First-principles data

1. Rb2SrBr4 (Pbam): an estimate of Ce³⁺'s light (r2SCAN+U ΔSCF and a learned potential's force constants) estimated Ce³⁺ Stokes shift 0.15 eV, estimated FWHM of each of the two Ce³⁺ emission bands at 300 K 146 meV
2. Ca₂SiS₄ (Pnma): an estimate of Ce³⁺'s light (PBEsol ΔSCF and a learned potential's force constants) estimated Ce³⁺ Stokes shift 0.37 eV, estimated FWHM of each of the two Ce³⁺ emission bands at 300 K 239 meV